Simulation summary

* CsOsWO6 (cesium osmium tungsten oxide) (space group Imma, No. 74): r2SCAN+rVV10 volume 14.9 Å³ per atom
* Mn3SbN (space group P-4m2): r²SCAN volume 14.9 Å³ per atom
* Ti2VSi6 (titanium vanadium silicide) (space group C222, No. 21): GGA-PBE volume 13.7 Å³ per atom
* Ti(SeO3)2 (space group P21/c): r²SCAN volume 14.1 Å³ per atom [experimental value: volume 13.75 Å³/atom (diffraction)]
* CaCN2 (space group R-3m, No. 166), +0.8% biaxial strain in the (0001) plane: GGA-PBE volume 15.1 Å³ per atom [experimental value: unstrained CaCN2 (R-3m): volume 14.54 Å³/atom (diffraction)]
* Hf2TaB6 (hafnium tantalum boride) (space group P6/mmm, No. 191): GGA-PBE volume 9.7 Å³ per atom
* intermetallic YSc2Fe6 (space group I4_1/amd, No. 141): r²SCAN volume 15.3 Å³ per atom
* Si2N (space group P42/mnm): PET-OMAD-S (machine-learned potential) volume 18.2 Å³ per atom
* Ir2HfAl (space group I4/mmm): r²SCAN volume 15.6 Å³ per atom
* epsilon-HfH2: GGA-PBEsol volume 8.5 Å³ per atom [experimental value: volume 8.79 Å³/atom (diffraction)]
* ScRhAl5 (space group P4/mmm): GGA-PBEsol volume 16.7 Å³ per atom
* MgCdZnS3 (magnesium cadmium zinc sulfide) (space group P3m1, No. 156): PBE+D3(BJ) volume 22.2 Å³ per atom
* intermetallic WMo2 (space group I4/mmm, No. 139): r²SCAN volume 15.7 Å³ per atom
* intermetallic SrAlSn (space group P3m1, No. 156): r²SCAN volume 29.3 Å³ per atom
* LiCaN (space group Pnma): GGA-PBE volume 14.4 Å³ per atom
* In2AlAsSb2 (space group I-4m2, No. 119): GGA-PBEsol volume 30.6 Å³ per atom
* NaHF2 (space group R-3m, No. 166): r²SCAN volume 11.4 Å³ per atom [experimental value: volume 11.98 Å³/atom (diffraction)]
* BN (space group F-43m, No. 216), +0.5% biaxial strain in the (001) plane: PBEsol+D3(BJ) volume 5.9 Å³ per atom [experimental value: unstrained BN (F-43m): volume 5.91 Å³/atom (diffraction)]
* Na2FeAgAs2 (sodium iron silver arsenide) (space group P-4m2, No. 115): r²SCAN volume 20.4 Å³ per atom
* LiCa4(BO3)3 (space group Cc, No. 9): r²SCAN volume 11.5 Å³ per atom
* GaAl2BN4 (space group I-42m, No. 121): GGA-PBEsol volume 9.4 Å³ per atom
* CuPS (space group C222_1, No. 20): r²SCAN volume 17.2 Å³ per atom
* Mn2FeBe3 (space group R-3m): r²SCAN volume 10.1 Å³ per atom
* zinc-blende CdS (space group F-43m), -1.2% biaxial strain in the (001) plane: PBEsol+D3 volume 24.1 Å³ per atom [experimental value: unstrained CdS (F-43m): volume 24.81 Å³/atom (diffraction)]